formula & symmetry & system & functional & remark & result & lab value \\
\hline
NbReS$_{4}$ & #2 & 2D form, 1L nanosheet & MVS & - & surface ionization potential 6.34 eV & - \\
cubic KTaO$_{3}$ & - & initial space group: Pm-3m & DFT (r2SCAN) & - & isotropic Poisson ratio (VRH) 0.236; v$_{L}$ (polycrystal) 7.480 km s⁻¹; polycrystalline transverse sound velocity 4.399 km s⁻¹; θ$_{D}$^el 621.2 K & Poisson's ratio = 0.27, Debye temperature = 594 K (cubic perovskite, from elastic constants, low-temperature limit) \\
Ti$_{4}$ZrN$_{4}$ & #87 & in the Hf$_{4}$ZrN$_{4}$ lattice & DFT-PBEsol & - & average DOS within approximately ±0.2 eV of the Fermi level 0.565 states/eV per atom & - \\
YPtSb & #216 & - & DFT (r2SCAN) & - & mean atomic volume 23.8 A^3/atom & volume = 23.05 Å³/atom (diffraction) \\
Na$_{2}$CdPdCl$_{6}$ & #1 & - & r2SCAN with spin–orbit coupling & - & band gap E$_{g}$ including spin-orbit coupling (r2SCAN) 1.38 eV & - \\
LiCaAlF6 & P-31c & - & DFT (r2SCAN) & - & calculated bandgap 8.82 eV & optical gap = 11.07 eV (VUV absorption edge at 112 nm) \\
CaAu$_{2}$GeS$_{2}$Se$_{2}$ & #5 & - & DFT (r2SCAN) & - & conduction-band effective mass 0.33 m_0 & - \\
delafossite EuCuO$_{2}$ & - & - & DFT (r2SCAN) & may be too low, without LO-TO splitting & maximum phonon frequency 693 1/cm & - \\
Ag$_{3}$Ga$_{7}$ & #12 & - & DFT (r2SCAN) & - & formation energy per atom 0.09 eV per atom & - \\
Heusler Co$_{2}$TiSi & - & - & AM05 & - & mean atomic volume 11.4 A^3/atom & - \\
YAg(CO$_{3}$)$_{2}$ & #15 & (001) surface plane, O-terminated, with O and CO beneath, from the bulk band edges & DFT (r2SCAN) & - & E$_{vac}$ − E$_{CBM}$ 3.49 eV & - \\
CaRu$_{2}$Ga$_{3}$ & #63 & - & DFT (r2SCAN) & - & modulus of the ruthenium nuclear quadrupole coupling e²Qq/h 114 MHz; frequency of the uppermost Ru NQR line 34.1 MHz & - \\